{"compound": "Mg3 O4 Zn1", "space_group": "P4/mmm", "system": "(001) in-plane biaxial strain of -0.8%", "method": "PBEsol", "transverse sound velocity v_t of the polycrystalline aggregate [km s⁻¹]": 5.010, "Θ_D (elastic) [K]": 784.0}
{"compound": "Cu1 Ir3", "space_group": "Pm-3m", "method": "PET-OMAD-S (machine-learned potential)", "transverse sound velocity v_t of the polycrystalline aggregate [km s⁻¹]": 2.453, "Θ_D (elastic) [K]": 343.1}
{"compound": "L12 titanium trialuminide", "method": "PBEsol", "transverse sound velocity v_t of the polycrystalline aggregate [km s⁻¹]": 4.644, "Θ_D (elastic) [K]": 615.4, "observed": "TiAl3 (I4/mmm): Debye temperature = 681 K (single crystal, 295 K, from elastic constants, ultrasonic velocities)"}
{"compound": "Cd1 Mg1 O2", "space_group": "P4/mmm", "method": "PBEsol", "transverse sound velocity v_t of the polycrystalline aggregate [km s⁻¹]": 3.415, "Θ_D (elastic) [K]": 501.6}
{"compound": "fcc aluminum", "method": "PBEsol", "transverse sound velocity v_t of the polycrystalline aggregate [km s⁻¹]": 3.355, "Θ_D (elastic) [K]": 443.1, "observed": "transverse speed of sound = 3.1 km/s (torsion wave in bar), Debye temperature = 428 K (referred to 0 K)"}
{"compound": "Al1 Ga1 P2", "space_group": "P3m1", "system": "(0001) in-plane biaxial strain of +2%", "method": "PBEsol", "transverse sound velocity v_t of the polycrystalline aggregate [km s⁻¹]": 3.855, "Θ_D (elastic) [K]": 461.9}
{"compound": "GaAlN2", "space_group": "P-4m2", "method": "PBEsol", "transverse sound velocity v_t of the polycrystalline aggregate [km s⁻¹]": 4.863, "Θ_D (elastic) [K]": 725.4}
{"compound": "Hg4 S3 Te1", "space_group": "P-43m", "method": "LDA", "transverse sound velocity v_t of the polycrystalline aggregate [km s⁻¹]": 1.341, "Θ_D (elastic) [K]": 151.0}
{"compound": "Ga2 In1 N3", "space_group": "P3m1", "method": "PBEsol", "transverse sound velocity v_t of the polycrystalline aggregate [km s⁻¹]": 3.498, "Θ_D (elastic) [K]": 498.4}
{"compound": "Al3 Rh2 Ru1", "space_group": "P-3m1", "method": "PET-OMAD-S (machine-learned potential)", "transverse sound velocity v_t of the polycrystalline aggregate [km s⁻¹]": 3.688, "Θ_D (elastic) [K]": 518.1}
{"compound": "Br1 I1 O6 Rb2", "space_group": "R3m", "method": "LDA", "transverse sound velocity v_t of the polycrystalline aggregate [km s⁻¹]": 2.163, "Θ_D (elastic) [K]": 281.4}
{"compound": "alpha-GeTe", "space_group": "R3m", "system": "+3% biaxial strain in the (11-20) plane", "method": "PBEsol", "transverse sound velocity v_t of the polycrystalline aggregate [km s⁻¹]": 2.027, "Θ_D (elastic) [K]": 220.9, "observed": "unstrained GeTe (R3m): transverse speed of sound = 1.74 km/s (polycrystal, 300 K, resonant ultrasound); unstrained GeTe (rhombohedral, R3m): Debye temperature = 215.3 K (ceramic, 300 K, from elastic constants, derived from ultrasonic sound velocities)"}
{"compound": "Al2 Cu3 In1 O6", "space_group": "C2/m", "method": "PET-OMAD-S (machine-learned potential)", "transverse sound velocity v_t of the polycrystalline aggregate [km s⁻¹]": 3.313, "Θ_D (elastic) [K]": 496.4}
{"compound": "Al2 As1 B1 P2", "space_group": "I-4m2", "method": "SCAN", "transverse sound velocity v_t of the polycrystalline aggregate [km s⁻¹]": 4.480, "Θ_D (elastic) [K]": 564.6}
{"compound": "Ba1 Pb3 Se4", "space_group": "Pm-3m", "method": "PBEsol", "transverse sound velocity v_t of the polycrystalline aggregate [km s⁻¹]": 1.835, "Θ_D (elastic) [K]": 195.5}
{"compound": "La1 Pb1 Sn2", "space_group": "P4/mmm", "method": "PBEsol", "transverse sound velocity v_t of the polycrystalline aggregate [km s⁻¹]": 1.816, "Θ_D (elastic) [K]": 199.9}
{"compound": "Cd4 S3 Te1", "space_group": "P-43m", "method": "PBEsol", "transverse sound velocity v_t of the polycrystalline aggregate [km s⁻¹]": 1.771, "Θ_D (elastic) [K]": 198.2}
{"compound": "RuRh", "space_group": "P4/mmm", "method": "PBEsol", "transverse sound velocity v_t of the polycrystalline aggregate [km s⁻¹]": 3.991, "Θ_D (elastic) [K]": 554.6}
{"compound": "Al2 As1 Sb1", "space_group": "P-4m2", "system": "(001) in-plane biaxial strain of +2%", "method": "PBEsol", "transverse sound velocity v_t of the polycrystalline aggregate [km s⁻¹]": 2.894, "Θ_D (elastic) [K]": 321.5}
{"compound": "Cd4 S3 Se1", "space_group": "P-43m", "method": "PET-OMAD-S (machine-learned potential)", "transverse sound velocity v_t of the polycrystalline aggregate [km s⁻¹]": 1.748, "Θ_D (elastic) [K]": 199.4}